{"formula": "TmRu2Si2", "sg": "I4/mmm", "xc": "r2SCAN", "bulk modulus K [GPa]": 169}
{"formula": "Ti6SiC4", "sg": "Cmcm", "xc": "r2SCAN", "bulk modulus K [GPa]": 205}
{"formula": "Te4Sb3AsBr4", "sg": "Cm", "xc": "r2SCAN+D3(BJ)", "bulk modulus K [GPa]": 19}
{"formula": "Ba6CuAg", "sg": "P-31c", "xc": "r2SCAN", "bulk modulus K [GPa]": 11}
{"formula": "VCrC", "sg": "P21212", "xc": "PBEsol", "bulk modulus K [GPa]": 286}
{"formula": "alpha-SnS", "xc": "r2SCAN", "bulk modulus K [GPa]": 25, "measured": "bulk modulus = 36.6 GPa (synchrotron powder XRD under pressure)"}
{"formula": "SrCaMgIn", "sg": "F-43m", "xc": "r2SCAN", "bulk modulus K [GPa]": 29}
{"formula": "Ti2CuSn", "sg": "P4/mmm", "xc": "PBEsol", "bulk modulus K [GPa]": 130}
{"formula": "VSbSe4", "sg": "C2/m", "xc": "r2SCAN+rVV10", "bulk modulus K [GPa]": 35}
{"formula": "Pb5S2Se2Te", "sg": "R3m", "xc": "PET-OMat-S (machine-learned potential)", "bulk modulus K [GPa]": 45}
{"formula": "Ge3SiTe6", "sg": "R3", "xc": "r2SCAN+rVV10", "bulk modulus K [GPa]": 18}
{"formula": "C15H22AlNO", "sg": "P-1", "xc": "r2SCAN+rVV10", "bulk modulus K [GPa]": 11}
{"formula": "Ag5Co3F12", "sg": "P-62m", "xc": "r2SCAN+U", "bulk modulus K [GPa]": 68}
{"formula": "MoNiCu", "sg": "P-6m2", "xc": "PBEsol", "bulk modulus K [GPa]": 240}
{"formula": "TeSO4", "sg": "Cc", "xc": "r2SCAN", "bulk modulus K [GPa]": 25}
{"formula": "alpha-PbO2-type GeO2", "sg": "Pbcn", "xc": "PET-OMAD-S (machine-learned potential)", "bulk modulus K [GPa]": 236, "measured": "bulk modulus = 256 GPa (powder, diamond-anvil X-ray diffraction)"}
{"formula": "Cu3InCr8S16", "sg": "R3m", "xc": "r2SCAN", "bulk modulus K [GPa]": 95}
{"formula": "Sc2C", "sg": "P-3m1", "xc": "PET-OMat-S (machine-learned potential)", "bulk modulus K [GPa]": 71}
{"formula": "La3CuSiS7", "sg": "P63", "xc": "r2SCAN", "bulk modulus K [GPa]": 66}
{"formula": "Mn2Bi", "sg": "P4/nmm", "xc": "SevenNet-l3i5 (machine-learned potential)", "remark": "not the ground state", "bulk modulus K [GPa]": 37}
{"formula": "Au5GaSb", "sg": "P4/mmm", "xc": "r2SCAN", "bulk modulus K [GPa]": 109}
{"formula": "MnGa", "sg": "P21", "xc": "r2SCAN", "bulk modulus K [GPa]": 77}
{"formula": "TmCo2Si2", "sg": "I4/mmm", "xc": "r2SCAN", "bulk modulus K [GPa]": 166}
{"formula": "GaAl3P4", "sg": "P-43m", "xc": "r2SCAN", "bulk modulus K [GPa]": 90}
{"formula": "CaGeSeO6", "sg": "P312", "xc": "r2SCAN", "bulk modulus K [GPa]": 128}
{"formula": "Ir2SnSi", "sg": "Pmmn", "xc": "r2SCAN", "bulk modulus K [GPa]": 195}
{"formula": "MoFeIr2", "sg": "Pmmm", "case": "using the CrFeIr2 cell parameters", "xc": "r2SCAN", "bulk modulus K [GPa]": 351}
{"formula": "rhombohedral CsGeBr3", "sg": "R3m", "xc": "r2SCAN+rVV10", "bulk modulus K [GPa]": 15}
{"formula": "Cd3Se2S", "sg": "Cc", "xc": "r2SCAN+rVV10", "bulk modulus K [GPa]": 57}
{"formula": "YPdZnSi2", "sg": "I-4m2", "xc": "r2SCAN", "bulk modulus K [GPa]": 123}
{"formula": "CaNiCuAs2", "sg": "I-4m2", "xc": "r2SCAN", "bulk modulus K [GPa]": 89}
{"formula": "Mn2VGe", "sg": "I4/mmm", "xc": "r2SCAN", "bulk modulus K [GPa]": 86}